At the r²SCAN level, Ba4Au in Pm-3m shows an E_form of -0.34 eV atom⁻¹. At the SevenNet-0 (machine-learned potential) level, Fe2Co7Si3 in Immm shows an E_form of -0.36 eV atom⁻¹. At the PBEsol level, BaSrZn4In2Ga2 in Amm2 shows an E_form of -0.32 eV atom⁻¹. At the r²SCAN level, YSc3C3 in R3c shows an E_form of -0.55 eV atom⁻¹. Measurements on LiNO2 (phase not stated) find a formation enthalpy of -372.4 kJ/mol (298 K). At the HSE06 level, orthorhombic LiNO2 in Amm2, No. 38 (remark: doubtful: it relaxed to a cell whose proportions differ from the given one's by over 8%) shows an E_form of -0.81 eV atom⁻¹. According to r²SCAN, cubic Zr2Sc2O7 in Fd-3m, No. 227 has an E_form of -3.59 eV atom⁻¹. At the vdW-DF3-opt2 level, Cu5Hg2Al in I4/mmm shows an E_form of 0.02 eV atom⁻¹. According to r²SCAN, trigonal Al3ZrHf4C7 in P3m1, No. 156 has an E_form of -0.79 eV atom⁻¹. According to PBEsol, rhombohedral PrRbTe2 in R-3m, No. 166 has an E_form of -1.32 eV atom⁻¹. At the r²SCAN+U level, orthorhombic Fe6Mn2CaSr7O24 in Amm2, No. 38 shows an E_form of -2.30 eV atom⁻¹. In experiments on Cs2S (Pnma), the formation enthalpy is -359.8 kJ/mol (298.15 K, National Bureau of Standards evaluated thermochemical table). At the r²SCAN+rVV10 level, Cs2S in Pnma shows an E_form of -1.28 eV atom⁻¹. According to r²SCAN+rVV10, triclinic C11H6Fe3N2O8S2 in P-1, No. 2 has an E_form of -0.50 eV atom⁻¹.